Formula & Space group & Case & lab value & Functional & Remark & Result \\
\hline
trigonal MoVSeTe3 & P3m1 & - & - & LDA & - & largest on-site spin moment 0.592 μ_B \\
orthorhombic ZrVP & Pnma & - & - & RPBE & - & density of states within about 0.4 eV of the Fermi energy 0.515 states/eV per atom \\
orthorhombic SrSiB2O6 & Ama2 & - & - & PBE & - & D_calc 3.48 g/cm³; signed distance to the hull of all other phases (positive above) 91 meV per atom; cohesive energy of the solid 6.40 eV/atom \\
CrB-type NbB & Cmcm & +1% uniaxial strain along [010] & - & r2SCAN & - & density of states within about 0.2 eV of the Fermi energy 0.234 states/eV per atom; avg. Fermi velocity vF 6.076 10⁵ m/s; orientationally averaged unscreened plasma frequency 4.879 eV; ρ × λ (directional average) 14.26 10⁻¹⁶ Ω m²; elastic strain energy 1.705 meV per atom; longitudinal stress in uniaxial tension (+) or compression (−) 4.718 GPa \\
rhombohedral Mg4Hg3F12 & R3 & - & - & r2SCAN+rVV10 & - & D_calc 5.32 g/cm³; signed distance to the hull of all other phases (positive above) 98 meV per atom; cohesive energy of the solid 3.96 eV/atom \\
Cs2MnCrO4 & Cmc21 & - & - & r2SCAN+rVV10 & the magnetic order is undecided & largest atomic magnetic moment 3.75 μ_B; saturation magnetization 0.00 T; energy of the lowest non-ferromagnetic order relative to the ferromagnetic state -77 meV per magnetic atom \\
monoclinic Mg2CoFe3O6 & C2/m & - & - & r2SCAN+U & - & D_calc 5.20 g/cm³; signed distance to the hull of all other phases (positive above) 48 meV per atom \\
cubic GaP(110) surface & - & d_slab = 5.8 Å & bulk GaP (zincblende, F-43m): smallest direct gap 2.8 eV (Γ15v to Γ1c) & HSE06@PBE & - & computed smallest valence-to-conduction band gap at the same k-point 1.603 eV \\
tetragonal CaAu2Ge2 & I4/mmm & compare: mixture & volume 20.08 Å³/atom (diffraction) & LDA & - & volume V calculated within the local density approximation (LDA) 19.48 Å3/atom; LDA formation energy -0.499 eV/atom \\
rhombohedral Ta2Co3Si & R-3m & - & - & r2SCAN & - & largest atomic magnetic moment 0.25 μ_B; saturation magnetization 0.18 T; spin polarization ratio at the Fermi energy (absolute value) 16 %; energy of the lowest non-ferromagnetic order relative to the ferromagnetic state 8 meV per magnetic atom \\
Cs4HfTe4 & P-43m & - & - & r2SCAN+rVV10 & - & volume 49.0 Å3/atom \\
monoclinic Nb4O5I8 & C2 & - & - & HSE06+D3 & - & computed lowest direct bandgap 1.49 eV; bandgap calculated with spin–orbit coupling (SOC) 1.39 eV; D_calc 5.54 g/cm³; signed distance to the hull of all other phases (positive above) 16 meV per atom \\